Computed values

Q: What does r²SCAN+rVV10 give for K2Pu2Br7 [Cmmm]?
A: The net magnetic moment μ is 1.00 μB/atom.

Task: estimate the HSE result for Ba2SbTaO6 [C2/m].
Answer: calculated minimum vertical band gap 2.687 eV

Q: What does HISS give for B4 zinc monoxide (r2SCAN-optimized structure)?
A: The calculated VBM–CBM gap is 3.45 eV.
In the lab, it shows a band gap of 3.37 eV (powder, 10 K, photoluminescence).

Q: What does r²SCAN give for MgFe2Ir4Be [I41/amd]?
A: The density is 14.50 g/cm³, the decomposition energy ΔEd (compound minus competing phases) is 22 meV atom⁻¹, the atomisation energy per atom is 5.74 eV atom⁻¹ and the Fermi-level density of states is 0.35 per eV per atom.

Q: What does r²SCAN give for Zr32C31 [Pm-3m]?
A: The enthalpy of formation is -1.00 eV atom⁻¹.

Q: What does HISS give for ScGe2 [Cmcm]?
A: The N(E) within ~0.2 eV of EF is 0.302 states/eV per atom.

Task: estimate the HSE06 + SOC result for holes in BaZnSi [P63/mmc].
Answer: Seebeck coefficient at 300 K and a carrier concentration of 1e+18 cm⁻³ 1 uV/K, Seebeck coefficient at 300 K and a carrier concentration of 1e+19 cm⁻³ 1 uV/K and Seebeck coefficient at 300 K and a carrier concentration of 1e+20 cm⁻³ 1 uV/K

Task: estimate the r²SCAN+rVV10 result for Fm-3m HfC(100) on P42/m PdS(001).
Answer: smallest cross-interface atomic separation 2.11 Å and interfacial dipole shift -1.00 eV

Task: estimate the r²SCAN+rVV10 result for HgBeS2 [I-42d].
Answer: shear modulus G 34 GPa and Young modulus 90 GPa

Task: estimate the B3PW91 result for In substituting for Ge in Mg3ZnGe2O8 [R-3m] (1 in 4).
Answer: calculated maximum bandgap in the neighbourhood of the Fermi energy 3.012 eV, calculated highest occupied to lowest unoccupied eigenvalue gap 0.000 eV, net spin magnetisation per cell 1 Bohr magnetons and maximum local spin moment 0.222 Bohr magnetons

Task: estimate the r²SCAN result for Hf2ZrNi4Sb4 [I-42m].
Answer: E above hull 0.0 meV atom⁻¹, atomisation energy per atom 4.98 eV atom⁻¹, density 8.88 g/cm³ and energy of formation including the spin-orbit interaction -0.688 eV atom⁻¹

Q: What does r²SCAN give for MgGaF5 [C2221] (at 300 K)?
A: The upper cut-off frequency enclosing 50% of the integrated spectral thermal conductivity κ(ω) for 100 nm grains is 78 1/cm and the upper cut-off frequency enclosing 90% of the integrated spectral thermal conductivity κ(ω) for 100 nm grains is 244 1/cm.

Q: What does r²SCAN give for Co6CuGa5 [Immm]?
A: The elastic stiffness constant C44 is 127 GPa, the elastic stiffness constant C55 is 63.6 GPa and the elastic stiffness constant C66 is 131 GPa.

Q: What does r²SCAN+SOC give for Na2ThP2 [P-3m1] (remark: doubtful)?
A: The hole effective mass mh* harmonically averaged over directions is 0.630 m_e.

Task: estimate the r²SCAN+rVV10 result for Sc6Bi5Te [C2/m].
Answer: ħω_p 2.93 eV, Fermi velocity vF (rms) 5.77 ×10⁵ m/s, λ × ρ0 33.9 ×10⁻¹⁶ Ω m², smallest principal plasma frequency 2.88 eV, maximum plasma frequency 3.00 eV and ρλ along the most favorable axis 31.8 ×10⁻¹⁶ Ω m²

Task: estimate the r²SCAN result for Zn7Al [I4/mmm].
Answer: wavelength of the dip in reflectivity 470 nm and reflectance at the dip minimum 72 %